At the r2SCAN+U level, KCeCdBr6 (#163) shows a magnetic moment of 0.11 μB/atom.
At the r2SCAN+rVV10 level, TiV2Se6 (C2/m) shows a magnetic moment of 0.25 μB/atom.
According to r2SCAN meta-GGA, Ag<sub>4</sub>ZrSc (P4/mmm) has a magnetic moment of 0.00 μB/atom.
At the r2SCAN meta-GGA level, TcScBa<sub>2</sub>O<sub>6</sub> (C2/m) shows a magnetic moment of 0.00 μB/atom.
According to r2SCAN meta-GGA, Ti8NiCu3 (P4/mmm) has a magnetic moment of 0.00 μB/atom.
According to r2SCAN0, scheelite-type HfSiO<sub>4</sub> has a magnetic moment of 0.00 μB/atom.
According to HSE06 hybrid DFT, TiNiO<sub>3</sub> (R32) (R32-type order, 88% pairs of dissimilar atoms) (remark: not the ground state) has a magnetic moment of 0.40 μB/atom. In the lab, TiNiO3 (R-3) shows a saturation moment per atom of 0.446 μB (in a saturating field, 1.5 K, pulsed-field magnetisation).
At the r2SCAN+U level, MoP<sub>3</sub>O<sub>9</sub> (Cc) shows a magnetic moment of 0.23 μB/atom.